1. G-phase Zr6Co7Al16: r2SCAN relative volume increase due to zero-point motion 0.52 % of volume, 300 K volume 15.06 Å³/atom, theoretical density at a temperature of 300 K 5.29 g/cm3, static bulk modulus B0 137 GPa, bulk modulus (0 K) 135 GPa, bulk modulus (300 K) 132 GPa
2. Mo3 V3 W2 (Immm, #71): r2SCAN mean V Bader volume 10.7 Å^3, mean W Bader volume 16.9 Å^3, mean Mo Bader volume 17.4 Å^3
3. Mn2 Pu1 Si2 (I4/mmm, #139): r2SCAN highest spin moment in any atom-centred sphere 4.88 μB
4. C1 Fe2 Ho2 Si2 (C2/m, #12): r2SCAN barycentre of the filled part of the C 2p band referenced to the Fermi energy -3.81 eV
5. Si, In_Si-Ga_Si: r2SCAN (0/1-) defect level above the top of the valence band 0.40 eV, (1-/2-) defect level above the top of the valence band 0.86 eV
6. Cd1 Hg1 Se2 (P-4m2, #115): PBEsol elastic stiffness constant C44 21.86 GPa, Poisson's ratio (Voigt–Reuss–Hill average) 0.372, speed of sound (longitudinal, polycrystalline) 3.231 km/s, transverse wave speed cT in a polycrystalline solid 1.460 km/s, θD from the mean sound velocity 160.3 K
7. Al1 H6 K3 (P21/c, #14): r2SCAN calculated density 1.65 g/cm3, energy above the convex hull of competing phases 11 meV atom⁻¹, cohesive energy (E_coh) 2.32 eV atom⁻¹
8. Ge1 Y1 (101) (I41/amd, #141), Y termination above Ge and Y: r2SCAN E_surf 1.30 J/m^2
9. cubic Laves phase PuPt2, Co_Pt center, 1 in 16: rVV10 (remark: doubtful: it includes the strain energy of another functional's geometry) substitution energy E_sub 0.89 eV
10. C4H6N6O5 (P21): r2SCAN+rVV10 mean C Bader volume 6.3 Å^3, mean H Bader volume 4.9 Å^3, mean O Bader volume 16.3 Å^3, mean N Bader volume 10.0 Å^3
11. Ac2 O6 Se1 (Fm-3m, #225): r2SCAN energy offset between the first and second valence bands 0.00 eV
12. Ga1 Pd3 Sb1 (P21/m, #11): r2SCAN Fermi-level DOS projected onto Pd 4d orbitals (per eV per Pd atom) 0.19, Fermi-level DOS projected onto Ga 4s orbitals (per eV per Ga atom) 0.095, Fermi-level DOS projected onto Ga 4p orbitals (per eV per Ga atom) 0.27, Fermi-level DOS projected onto Sb 5s orbitals (per eV per Sb atom) 0.062, Fermi-level DOS projected onto Sb 5p orbitals (per eV per Sb atom) 0.39
13. interface between TiN(001) and In2O3(01−12) (corundum structure): r2SCAN+rVV10 metal–substrate distance 1.93 Å
14. La4IrGe3 (Pmm2): r2SCAN ρ × λ (worst axis) 55.6 ×10⁻¹⁶ Ω m², current spin polarisation P 9 %
15. Be3 Ni2 Si1 (R-3m, #166), pH: 7: a Pourbaix diagram (r2SCAN, with tabulated energies of ions and oxides) energy above the Pourbaix hull at pH = 7 and E = 1.23 V 4.99 eV atom⁻¹, mole fraction of constituent elements other than O and H leached or evolved as gas at 1.23 V, pH 7 33 %, volume ratio of oxygen-containing solid products to the parent phase at pH 7 and 1.23 V 1.6
16. ZrSi4C2Ge3 (Imm2): HSE06 formation energy 0.13 eV atom⁻¹
17. C16H30N2NiO10 (P-1, #2): r2SCAN+rVV10 C 2p orbital occupancy per atom 2.7, C 2p-band center vs. VBM (occupied states) -6.14 eV, O 2p orbital occupancy per atom 4.7, O 2p-band center vs. VBM (occupied states) -4.76 eV
18. Ba2 O9 P2 Te1 (001) (P-1, #2), O termination above Ba: r2SCAN outward relaxation of surface O atoms relative to the slab center -0.15 Å
19. film of full-Heusler Co2FeAl(110) on tetragonal AlGaAs2(100) [zincblende (110)]: r2SCAN+rVV10 with HSE06 band edges (remark: this method failed a lab check: a barrier's change between two metals on one substrate) n-type Schottky barrier height 0.80 eV, p-type Schottky barrier height 0.95 eV
20. Cd3 Mg1 S4 (P-43m, #215), holes: r2SCAN + spin-orbit coupling 300 K Seebeck coefficient when doped to 1e+18 carriers per cubic centimeter 629 uV/K, 300 K Seebeck coefficient when doped to 1e+19 carriers per cubic centimeter 432 uV/K, 300 K Seebeck coefficient when doped to 1e+20 carriers per cubic centimeter 243 uV/K, 300 K Seebeck coefficient when doped to 1e+21 carriers per cubic centimeter 88 uV/K
21. O6 Ru1 Sr1 Ta1 (P312, #149): r2SCAN VB1–VB2 splitting in the spin channel of the VBM 0.12 eV
22. NaGdO2 (I41/amd): r2SCAN volume per atom 14.1 Å³/atom [measured: volume = 14.28 Å³/atom (diffraction)]
23. P21/m ZrSe3(001) on P42/nmc ZrO2(001): r2SCAN+rVV10 with HSE06 band edges VBO (ZrSe3 − ZrO2) 2.83 eV, CBO (ZrSe3 − ZrO2) -1.92 eV
24. Ac2 Cu2 O5 (C2/m, #12): r2SCAN+U formation energy -2.40 eV atom⁻¹